Calculated properties

Compound	Symmetry	System	Theory	Remark	net spin moment [Bohr magnetons per atom]	experiment
V₅Au₇	No. 12	-	r2SCAN meta-GGA	-	0.9	-
Zn₅Fe₂O₈	No. 160	-	r2SCAN+U	-	0.0	-
Heusler Co₂FeSi	-	-	PBEsol+SOC	-	1.3	saturation moment per atom = 1.492 μB (L2_1 Heusler, 5 K, SQUID magnetometry)
RhBi3	Im-3	-	r2SCAN+rVV10	-	0.0	-
theta-Fe4Al13	C2/m	-	r2SCAN meta-GGA	-	0.1	-
FeCo₇Rh₂	No. 2	-	r2SCAN meta-GGA	-	1.8	-
NiPd₂Zn	No. 139	-	r2SCAN meta-GGA	-	0.3	-
Cs₂AgCaF₆	No. 123	-	r2SCAN meta-GGA	-	0.0	-
Zn₂Sn₂As₃P	No. 7	-	r2SCAN+rVV10	-	0.0	-
LaFeGa4	Pmma	-	r2SCAN meta-GGA	-	0.0	-
Ba₁₂Pd₆In	No. 204	-	r2SCAN meta-GGA	-	0.2	-
VSnSb	No. 70	-	r2SCAN meta-GGA	-	0.0	-
NaMoF₆	No. 12	-	r2SCAN+U	-	0.1	-
Tl₂GaNp₃O₁₂	No. 2	-	r2SCAN+U	-	0.0	-
BaMn2Ge2	I4/mmm	spins alternating (110) planes	rVV10	-	0.0	-
Dy₃BiO₃	No. 12	-	r2SCAN+rVV10	4f moments left out	0.0	-
Ba2LaRh	P4/nmm	-	r2SCAN meta-GGA	-	0.0	-
YbNi₄In	No. 216	-	r2SCAN meta-GGA	the magnetic order is undecided	0.1	-
Rb5Ba3WSb3O16	P1	-	r2SCAN meta-GGA	-	0.0	-
MnCo₄Ga₃	No. 123	-	DFT (PBEsol)	doubtful	0.6	-
cubic TiH₂	-	-	BLYP	-	0.0	-
Fe₅SiB₂	No. 140	-	r2SCAN meta-GGA	-	1.4	saturation moment per atom = 1.133 μB (tetragonal Cr5B3 type, ceramic, 5 K, SQUID magnetometry)
Na3Bi2CrSe6	C2/m	-	r2SCAN+rVV10	-	0.2	-
K₃Ce₂EuO₆	No. 12	-	r2SCAN+U	-	0.7	-